{"compound": "La6AuIn2", "space_group": "P-62m", "method": "r²SCAN", "distance to the convex hull [meV per atom]": 31, "atomization energy per atom [eV atom⁻¹]": 4.04, "N(E_F) [per eV per atom]": 1.01, "Sommerfeld constant without mass enhancement [mJ/(mol K²)]": 21.51, "mass density [g/cm³]": 7.10, "formation energy with SOC [eV atom⁻¹]": -0.521}
{"compound": "monoclinic CuSe2O5", "space_group": "C2/c, no. 15", "method": "r2SCAN+rVV10", "heat capacity C_v at 50 K [J/(mol K)]": 32.8, "heat capacity C_v at 100 K [J/(mol K)]": 71.2, "heat capacity C_v at 200 K [J/(mol K)]": 123.2, "heat capacity C_v at 298 K [J/(mol K)]": 152.0, "heat capacity C_v at 600 K [J/(mol K)]": 184.0, "heat capacity C_v at 1000 K [J/(mol K)]": 193.6}
{"compound": "orthorhombic Sc2ZnN", "space_group": "Cmcm, no. 63", "system": "temperature: 300", "method": "self-consistent phonons (a learned potential corrected by r2SCAN, on DFT's structure as the potential relaxed it when warm)", "vibrational entropy at 300 K from SCPH with an r2SCAN-corrected machine-learning potential [J/(mol K)]": 96.8, "lowest temperature of dynamical stability from SCPH with an r2SCAN-corrected MLIP [K]": 0.0, "SCPH anharmonicity σ at T = 300 K excluding zero-point fluctuations (interatomic potential corrected to the r2SCAN level)": 0.17}
{"compound": "hexagonal WOsB2", "space_group": "P-6m2, no. 187", "method": "r2SCAN, harmonic", "ratio of the upper to the lower edge of the first phononic band gap (r2SCAN, 1 if gapless)": 2.07, "DFT-r2SCAN zero point energy [meV per atom]": 72.0, "r2SCAN vibrational entropy at 298 K [J/(mol K)]": 73.6}
{"compound": "monoclinic Ta2MoTe6", "space_group": "Cm, no. 8", "method": "r2SCAN+rVV10", "distance to the convex hull [meV per atom]": 25, "atomization energy per atom [eV atom⁻¹]": 4.55, "N(E_F) [per eV per atom]": 0.55, "Sommerfeld constant without mass enhancement [mJ/(mol K²)]": 11.70, "mass density [g/cm³]": 8.46, "formation energy with SOC [eV atom⁻¹]": -0.359}
{"compound": "cubic Ir3Rh(111) surface", "space_group": "Pm-3m, no. 221", "system": "film thickness 4.4 Å", "method": "PBEsol+DMFT", "linear specific heat coefficient γ [mJ/(mol K²)]": 19.952}
{"compound": "cubic ScPtCuAl", "space_group": "F-43m, no. 216", "method": "r²SCAN", "distance to the convex hull [meV per atom]": 70, "atomization energy per atom [eV atom⁻¹]": 5.15, "N(E_F) [per eV per atom]": 0.43, "Sommerfeld constant without mass enhancement [mJ/(mol K²)]": 4.04, "mass density [g/cm³]": 8.93, "formation energy with SOC [eV atom⁻¹]": -0.846}
{"compound": "monoclinic NaCuPaSe4", "space_group": "P2_1/m, no. 11", "method": "r²SCAN", "distance to the convex hull [meV per atom]": 21, "atomization energy per atom [eV atom⁻¹]": 4.20, "N(E_F) [per eV per atom]": 0.12, "Sommerfeld constant without mass enhancement [mJ/(mol K²)]": 2.03, "mass density [g/cm³]": 6.22, "formation energy with SOC [eV atom⁻¹]": -1.148}
{"compound": "orthorhombic Ba2NiPdIn4", "space_group": "Amm2, no. 38", "method": "r²SCAN", "distance to the convex hull [meV per atom]": 45, "atomization energy per atom [eV atom⁻¹]": 3.35, "N(E_F) [per eV per atom]": 0.48, "Sommerfeld constant without mass enhancement [mJ/(mol K²)]": 9.04, "mass density [g/cm³]": 6.99}
{"compound": "GaAsSe", "space_group": "Pm", "method": "r2SCAN, harmonic, at constant volume", "harmonic heat capacity C_V at 298 K (r2SCAN) [J/(mol K)]": 70.5}
{"compound": "triclinic MnAg3Au6", "space_group": "P-1, no. 2", "method": "r²SCAN", "distance to the convex hull [meV per atom]": 23, "atomization energy per atom [eV atom⁻¹]": 3.36, "N(E_F) [per eV per atom]": 0.28, "Sommerfeld constant without mass enhancement [mJ/(mol K²)]": 6.6, "mass density [g/cm³]": 15.01, "formation energy with SOC [eV atom⁻¹]": -0.120}
{"compound": "marcasite-type FeSe2", "space_group": "Pnnm", "system": "at 8 GPa", "method": "PBEsol", "lowest optical phonon frequency at Γ (imaginary shown as negative) [1/cm]": 153.5, "linear CTE α_avg (300 K) [10⁻⁶/K]": 6.469, "Grüneisen parameter at 300 K": 1.412, "C_p(300 K) [J/(mol K)]": 66.81, "absolute entropy at 298.15 K [J/(mol K)]": 71.55, "expt.": "FeSe2 (Pnnm) at ambient pressure: heat capacity = 72.9 J/(mol K) (298 K); FeSe2 (ferroselite, Pnnm) at ambient pressure: standard entropy = 20.76 cal/(mol K) (298 K)"}
{"compound": "tetragonal CrMn2GeN", "space_group": "I4/mcm, no. 140", "method": "r²SCAN", "distance to the convex hull [meV per atom]": 72, "atomization energy per atom [eV atom⁻¹]": 4.10, "N(E_F) [per eV per atom]": 0.33, "Sommerfeld constant without mass enhancement [mJ/(mol K²)]": 3.85, "mass density [g/cm³]": 6.49}
{"compound": "orthorhombic Ag2HgSnSe2S2", "space_group": "Fmm2, no. 42", "method": "r2SCAN+rVV10", "distance to the convex hull [meV per atom]": 33, "atomization energy per atom [eV atom⁻¹]": 3.04, "N(E_F) [per eV per atom]": 0.003, "Sommerfeld constant without mass enhancement [mJ/(mol K²)]": 0.048, "mass density [g/cm³]": 6.06, "formation energy with SOC [eV atom⁻¹]": -0.272}
{"compound": "triclinic AgCu(SeO4)2", "space_group": "P-1, no. 2", "method": "r²SCAN", "vibrational contribution to the entropy at 50 K [J/(mol K)]": 26, "vibrational contribution to the entropy at 100 K [J/(mol K)]": 80, "vibrational contribution to the entropy at 200 K [J/(mol K)]": 181, "vibrational contribution to the entropy at 298 K [J/(mol K)]": 263, "vibrational contribution to the entropy at 600 K [J/(mol K)]": 439, "vibrational contribution to the entropy at 1000 K [J/(mol K)]": 583}
{"compound": "monoclinic MgPd8P2", "space_group": "C2/m, no. 12", "method": "r²SCAN", "distance to the convex hull [meV per atom]": 39, "atomization energy per atom [eV atom⁻¹]": 4.29, "N(E_F) [per eV per atom]": 0.32, "Sommerfeld constant without mass enhancement [mJ/(mol K²)]": 8.4, "mass density [g/cm³]": 9.42}
{"compound": "orthorhombic Ta2NiB3", "space_group": "Fmmm, no. 69", "method": "r²SCAN", "distance to the convex hull [meV per atom]": 71, "atomization energy per atom [eV atom⁻¹]": 7.20, "N(E_F) [per eV per atom]": 0.15, "Sommerfeld constant without mass enhancement [mJ/(mol K²)]": 2.16, "mass density [g/cm³]": 12.28, "formation energy with SOC [eV atom⁻¹]": -0.670}
{"compound": "tetragonal CaYMgAl", "space_group": "P4mm, no. 99", "method": "r²SCAN", "distance to the convex hull [meV per atom]": 74, "atomization energy per atom [eV atom⁻¹]": 3.09, "N(E_F) [per eV per atom]": 0.66, "Sommerfeld constant without mass enhancement [mJ/(mol K²)]": 6.24, "mass density [g/cm³]": 2.80}
{"compound": "La6Fe9Al5", "space_group": "I4/mcm", "method": "r²SCAN", "distance to the convex hull [meV per atom]": 35, "atomization energy per atom [eV atom⁻¹]": 4.38, "N(E_F) [per eV per atom]": 0.87, "Sommerfeld constant without mass enhancement [mJ/(mol K²)]": 40.8, "mass density [g/cm³]": 5.90}
{"compound": "monoclinic Hf2VSnSe8", "space_group": "P2/m, no. 10", "system": "two-dimensional (2D) nanosheet, thickness of 2 layers", "method": "PBEsol+DMFT", "remark": "not the ground state", "linear specific heat coefficient γ [mJ/(mol K²)]": 23.15}
{"compound": "tetragonal Sr2CaSn2", "space_group": "P4/mbm, no. 127", "method": "r²SCAN", "distance to the convex hull [meV per atom]": 84, "atomization energy per atom [eV atom⁻¹]": 3.16, "N(E_F) [per eV per atom]": 0.57, "Sommerfeld constant without mass enhancement [mJ/(mol K²)]": 6.75, "mass density [g/cm³]": 4.25, "formation energy with SOC [eV atom⁻¹]": -0.722}
{"compound": "tetragonal TaCuAl2", "space_group": "P4/mmm, no. 123", "method": "PET-OMAD-S (machine-learned potential)", "lowest optical phonon frequency at Γ (imaginary shown as negative) [1/cm]": 106.3, "linear CTE α_avg (300 K) [10⁻⁶/K]": 14.16, "Grüneisen parameter at 300 K": 2.376, "C_p(300 K) [J/(mol K)]": 93.32, "absolute entropy at 298.15 K [J/(mol K)]": 117.12}
{"compound": "trigonal V8Ga4CN3", "space_group": "P-3m1, no. 164", "method": "r²SCAN", "distance to the convex hull [meV per atom]": 8, "atomization energy per atom [eV atom⁻¹]": 5.21, "N(E_F) [per eV per atom]": 0.68, "Sommerfeld constant without mass enhancement [mJ/(mol K²)]": 25.6, "mass density [g/cm³]": 6.61}
{"compound": "tetragonal Zr4AuIn3", "space_group": "P4/mmm, no. 123", "method": "ab initio molecular dynamics (r2SCAN, at a learned potential's melting point)", "ΔH_fus (AIMD) [kJ/mol]": 180.8, "volume change on melting [%]": 6.3, "V_solid at the calculated melting point T_m (ab initio MD) [A^3/atom]": 22.56, "AIMD liquid density at the calculated melting point [g/cm³]": 7.84, "AIMD mean atomic diffusivity in the liquid at the calculated T_m [10⁻⁵ cm²/s]": 0.4, "AIMD density of states at the Fermi level of the liquid at the calculated melting point [per eV and atom]": 0.86}
{"compound": "tetragonal WSi2", "space_group": "I4/mmm, no. 139", "method": "r²SCAN", "equilibrium volume at 300 K [A^3/atom]": 13.52, "density at 300 K [g/cm³]": 9.83, "bulk modulus K_0 in the static approximation [GPa]": 232, "K(T = 0 K) [GPa]": 229, "K(T = 300 K) [GPa]": 226, "constant-pressure heat capacity at 300 K [J/(mol K)]": 64.5, "expt.": "volume = 13.48 Å³/atom (diffraction), density = 9.75 g/cm³ (MoSi2 type (C11b), X-ray density), bulk modulus = 222 GPa, heat capacity = 15.35 cal/(mol K) (293 K)"}
{"compound": "rhombohedral MgRh2IrO6", "space_group": "R3, no. 146", "method": "r²SCAN", "heat capacity C_v at 50 K [J/(mol K)]": 16, "heat capacity C_v at 100 K [J/(mol K)]": 57, "heat capacity C_v at 200 K [J/(mol K)]": 135, "heat capacity C_v at 298 K [J/(mol K)]": 181, "heat capacity C_v at 600 K [J/(mol K)]": 229, "heat capacity C_v at 1000 K [J/(mol K)]": 242}
{"compound": "rhombohedral PtNi3S6", "space_group": "R-3, no. 148", "system": "R-3 ordering, 12% unlike pairs", "method": "PBEsol+DMFT", "linear specific heat coefficient γ [mJ/(mol K²)]": 16.31}
{"compound": "amorphous Ni59Zr34Cu7", "method": "r²SCAN", "remark": "a learned potential made the glass", "phonon entropy S_ph (T = 300 K) [k_B per atom]": 4.13, "zero-point energy [meV per atom]": 30.2}
{"compound": "monoclinic Cu3Ag", "space_group": "C2/m, no. 12", "method": "r²SCAN", "distance to the convex hull [meV per atom]": 75, "atomization energy per atom [eV atom⁻¹]": 3.56, "N(E_F) [per eV per atom]": 0.27, "Sommerfeld constant without mass enhancement [mJ/(mol K²)]": 2.60, "mass density [g/cm³]": 9.57}
{"compound": "tetragonal Pd4Pt4Sn", "space_group": "I4/mmm, no. 139", "method": "r²SCAN", "distance to the convex hull [meV per atom]": 0.0, "atomization energy per atom [eV atom⁻¹]": 4.95, "N(E_F) [per eV per atom]": 1.02, "Sommerfeld constant without mass enhancement [mJ/(mol K²)]": 21.69, "mass density [g/cm³]": 15.8, "formation energy with SOC [eV atom⁻¹]": -0.238}
{"compound": "tetragonal LaPd8", "space_group": "I4/mmm, no. 139", "method": "r²SCAN", "distance to the convex hull [meV per atom]": 49, "atomization energy per atom [eV atom⁻¹]": 4.43, "N(E_F) [per eV per atom]": 0.96, "Sommerfeld constant without mass enhancement [mJ/(mol K²)]": 20.43, "mass density [g/cm³]": 11.06}
{"compound": "orthorhombic YAuAl3", "space_group": "Pnma, no. 62", "method": "r²SCAN", "distance to the convex hull [meV per atom]": 98, "atomization energy per atom [eV atom⁻¹]": 4.22, "N(E_F) [per eV per atom]": 0.28, "Sommerfeld constant without mass enhancement [mJ/(mol K²)]": 3.30, "mass density [g/cm³]": 6.30, "formation energy with SOC [eV atom⁻¹]": -0.574}